{"compound": "C4H4CoN2O10V4", "space_group": "P21/m", "method": "r²SCAN+rVV10", "mean Bader basin volume V_Bader of Co [Å^3]": 8.4, "mean Bader basin volume V_Bader of V [Å^3]": 7.6, "mean Bader basin volume V_Bader of C [Å^3]": 9.7, "mean Bader basin volume V_Bader of O [Å^3]": 15.4, "mean Bader basin volume V_Bader of N [Å^3]": 12.6, "mean Bader basin volume V_Bader of H [Å^3]": 5.2}
{"compound": "trilithium phosphate", "space_group": "I-42m", "experimental value": "Li3PO4 (Pmn21): refractive index 1.55 (at 589 nm, least principal value, optical mineralogy)", "method": "DFT (PBEsol)", "frequency of the lowest Γ-point optical mode (negative values denote imaginary frequencies) [1/cm]": 240.2, "ε∞ (isotropic average)": 2.589, "n∞ (orientational average)": 1.609, "signed birefringence (nε − nω)": 0.006}
{"compound": "PtCuPd4Fe2", "space_group": "Cmmm", "method": "hybrid DFT (HSE06)", "frequency of the lowest Γ-point optical mode (negative values denote imaginary frequencies) [1/cm]": 48.56}
{"compound": "Ni3Pt3Hf2", "space_group": "P63/mmc", "system": "neutral Pt-site vacancy, 48-site supercell", "method": "DFT (PBEsol)", "density of states N(E) averaged over approximately EF ± 0.4 eV [states/eV per atom]": 0.236}
{"compound": "Sr4Co3C5", "space_group": "P-1", "method": "DFT (r2SCAN)", "shear modulus of elasticity [GPa]": 29.7, "E-modulus [GPa]": 77.9, "Poisson's ratio σ": 0.31, "ρ_calc [g/cm^3]": 4.52, "bulk modulus [GPa]": 68.9, "AU": 2.7}
{"compound": "melt-quenched amorphous LaTaZrOx (La:Ta:Zr = 78:14:8)", "method": "r²SCAN+rVV10", "remark": "a learned potential made the glass", "cv (harmonic, 100 K) [J/(g K)]": 0.165, "cv (harmonic, 150 K) [J/(g K)]": 0.232, "cv (harmonic, 200 K) [J/(g K)]": 0.278, "cv (harmonic, 250 K) [J/(g K)]": 0.309, "cv (harmonic, 300 K) [J/(g K)]": 0.330, "cv (harmonic, 400 K) [J/(g K)]": 0.356}
{"compound": "CoYLa2", "space_group": "Pnma", "method": "DFT (r2SCAN)", "highest spin moment in any atom-centred sphere [μ_B]": 0.77, "splitting between spin-up and spin-down bands averaged over the top 1 eV of filled states [eV]": 0.036, "mean spin-splitting energy over the first 1 eV of the unoccupied bands [eV]": 0.035, "maximal spin polarization P of the charge current [%]": 21, "ΔE (lowest non-altermagnetic order minus lowest altermagnetic order) [meV per magnetic atom]": 2.5}
{"compound": "C9H12N2O7S", "space_group": "P-1", "method": "r²SCAN+rVV10", "nitrogen 2p occupation number per atom": 4.0, "occupied N 2p band center relative to the valence band maximum [eV]": -6.38, "sulfur 3p occupation number per atom": 1.5, "occupied S 3p band center relative to the valence band maximum [eV]": -6.90}